First-principles data

Crystal & Symmetry & Case & Method & Remark & Result & experimental value \\
\hline
tetragonal SnIn$_{2}$CdAs$_{4}$ & #82 & - & r2SCAN+rVV10 & - & bulk modulus 59 GPa & - \\
hexagonal GaZnFe$_{4}$N$_{2}$ & #187 & - & vdW-DF-cx & - & net magnetic moment 0.56 μB/atom & - \\
monoclinic C$_{4}$H$_{10}$CdN$_{6}$OS$_{2}$ & #13 & - & r2SCAN+rVV10 & - & electrons per atom (filled shells, Cd 4d) 9.9; band centre from the valence band top (filled shells, Cd 4d) -7.38 eV; electrons per atom (filled shells, C 2p) 2.2; band centre from the valence band top (filled shells, C 2p) -4.49 eV; electrons per atom (filled shells, O 2p) 5.0; band centre from the valence band top (filled shells, O 2p) -4.38 eV & - \\
trigonal TaTiCrO$_{6}$ & #163 & - & r2SCAN+U & - & sizes of spin moments (with spin-orbit coupling, Cr) 2.49 μB & - \\
orthorhombic Pt$_{2}$RuY$_{5}$ & #55 & - & r²SCAN & - & mean Bader basin volume (Y) 17.2 Å³; mean Bader basin volume (Ru) 36.3 Å³; mean Bader basin volume (Pt) 36.4 Å³ & - \\
monoclinic La$_{2}$SrF$_{8}$ & #8 & - & r2SCAN shifted to the HSE06 gap & - & refractive index at long wavelengths 1.54; electronic permittivity 2.37; refractive index at 589 nm 1.55; birefringence at long wavelengths 0.038; birefringence at 589 nm 0.039; Abbe number 92 & - \\
MgHg4S5 & P3m1 & - & r2SCAN+rVV10 & - & energy above hull 52 meV/atom; cohesive energy 2.50 eV/atom; density 6.56 g/cm³; formation energy with spin-orbit coupling -0.491 eV/atom & - \\
Na2Au & I4/mcm & - & r2SCAN+SOC & The undoped crystal's own electrons and holes change the coefficient by 10 μV/K or more up to 10²¹ per cm³ at 300 K, up to 10²¹ at 600 K and up to 10²¹ at 900 K, and the second set's often at heavier doping and lower temperature too. Those values, of which some even have their sign reversed, hang on the overlap, and on giving electrons and holes the same relaxation time. r2SCAN can close a real gap & undoped conductivity over relaxation time (300 K) 640 ×10¹⁸ per Ω m s; undoped conductivity over relaxation time (600 K) 630 ×10¹⁸ per Ω m s; undoped conductivity over relaxation time (900 K) 630 ×10¹⁸ per Ω m s & - \\
tetragonal SiSe$_{2}$ & #122 & - & HSE06+D3(BJ) & - & calculated smallest direct gap 3.043 eV & - \\
rhombohedral Ta$_{3}$HfCa$_{4}$N$_{8}$ & #166 & - & r²SCAN & - & formation energy -1.53 eV/atom & - \\
orthorhombic HfBaS$_{3}$ & #62 & - & r²SCAN & - & bulk modulus 55 GPa & - \\
CdP2 & Pna21 & - & rSCAN & - & volume 23.3 Å³/atom & volume 23.07 Å³/atom (diffraction) \\
rhombohedral FeCoN$_{2}$ & #160 & - & r²SCAN & - & field gradient Vzz (Co) -2.85 ×10²¹ V/m²; field gradient's asymmetry (Co) 0.02; quadrupole coupling size (Co) 28.9 MHz; highest NQR line (Co) 6.20 MHz; field gradient Vzz (Fe) 1.60 ×10²¹ V/m²; field gradient's asymmetry (Fe) 0.91 & - \\
junction between Ge$_{0.15625}$Si$_{0.84375}$ and Ge$_{0.46875}$Si$_{0.53125}$, pseudomorphic on Si(001) & - & - & HSE06+SOC & - & electron barrier from the first layer into the second 0.122 eV; hole barrier from the first layer into the second -0.324 eV; calculated first layer's gap 1.001 eV; calculated second layer's gap 0.799 eV & - \\
triclinic As$_{2}$S$_{3}$ & #2 & uniaxial strain ∥ [010]: +1.5%, transverse dimensions constant & r2SCAN+D3(BJ) & - & hole mass (harmonic mean over directions) 1.393 m_e; energy relative to the unstrained cell 0.507 meV/atom; uniaxial stress, positive in tension 0.502 GPa & - \\
Ni3In & Pmmn & - & r²SCAN & - & formation energy -0.04 eV/atom & Ni3In (P63/mmc): formation enthalpy -46.93 kJ/mol (298.15 K, experimental value quoted from Schmid) \\
orthorhombic Ga$_{2}$BN$_{2}$P & #44 & +1% uniaxial strain parallel to [001] & r²SCAN & - & calculated smallest direct gap 1.625 eV & - \\
HfSe$_{3}$(001) (P2$_{1}$/m)/RbN$_{3}$(001) (I4/mcm) heterojunction & - & - & r2SCAN+rVV10 with HSE06 band edges & - & valence offset (film less substrate) 0.15 eV; conduction offset (film less substrate) -4.58 eV & - \\
tetragonal V$_{3}$Tl$_{4}$F$_{10}$ & #139 & - & r2SCAN+U & - & electrons per atom (filled shells, Tl 6s) 1.9; band centre from the valence band top (filled shells, Tl 6s) -5.12 eV; electrons per atom (filled shells, Tl 6p) 0.5; band centre from the valence band top (filled shells, Tl 6p) -6.25 eV; electrons per atom (filled shells, V 3d) 3.4; band centre from the valence band top (filled shells, V 3d) -0.78 eV & - \\
tetragonal Co$_{2}$Fe & #139 & - & r²SCAN & - & unscreened plasma energy of free electrons 7.28 eV; least unscreened plasma energy over polarisations 7.01 eV; lowest plasmon 8.75 eV; plasmonic quality −ε1/ε2 at 633 nm 0.28; sunlight absorbed by an opaque piece 35 %; daylight through a 10 nm film 30 % & - \\
VNbGaC & #194 & random mixed crystal & r²SCAN & - & volume 13.2 Å³/atom & - \\
Ca2Mg(CO3)3 & P31c & - & r2SCAN shifted to the HSE06 gap & - & refractive index at long wavelengths 1.62; electronic permittivity 2.63; refractive index at 589 nm 1.64; birefringence at long wavelengths 0.160; birefringence at 589 nm 0.167; Abbe number 68 & - \\
B2 AlIr & #221 & temp. 600 K & r²SCAN & - & median free path (heat carriers) 32 nm; median speed (heat carriers) 2.0 km/s; median lifetime (heat carriers) 12 ps & - \\
hexagonal Al$_{6}$Ag$_{4}$Ca & #187 & Cu on the Ag site (9-fold site), 1 of 12 replaced & HSE & - & density of states within about 0.4 eV of the Fermi level 0.247 states/eV per atom & - \\
CrB-type ScSi & - & external pressure of 4 GPa & SCAN & - & density of states within about 0.2 eV of the Fermi level 0.473 states/eV per atom; mean Fermi velocity 4.700 10⁵ m/s & - \\
orthorhombic Pt$_{4}$Mg$_{4}$La$_{3}$ & #71 & - & r²SCAN & - & interband ε2 (3 eV) 11; interband ε2 (5 eV) 6.0 & - \\
hexagonal PdNiSi & #189 & - & HSE & - & bulk modulus 193 GPa & - \\
thiospinel CuIr2S4 & Fd-3m & - & r²SCAN & - & density 8.00 g/cm³; energy above competing phases -31 meV/atom; cohesive energy 4.77 eV/atom; states at Fermi level 0.56 per eV per atom & density 7.84 g/cm³ (cuproiridisite) \\
quartz (SiO$_{2}$) & #154 & S-Sn pair (S$_{O}$–Sn$_{Si}$) & r²SCAN & - & metastable transition level above valence band (+2/+1) -0.14 eV & - \\
tetragonal Ni$_{3}$Nd$_{4}$O$_{8}$ & #139 & - & r²SCAN & - & Neel temperature without 4f moments 311 K; mean field temperature without 4f moments 761 K; Curie Weiss temperature without 4f moments 147 K; magnon bandwidth 530 meV; fastest magnon speed 56 km/s; slowest magnon speed 3.5 km/s & - \\
tetragonal VPbO$_{3}$ & - & - & r2SCAN+U and HSE06 & - & highest polar longitudinal frequency 979 cm-1 & - \\
tetragonal PbIrBa & #129 & external pressure of 4 GPa & r²SCAN & - & volume 27.2 Å³/atom & - \\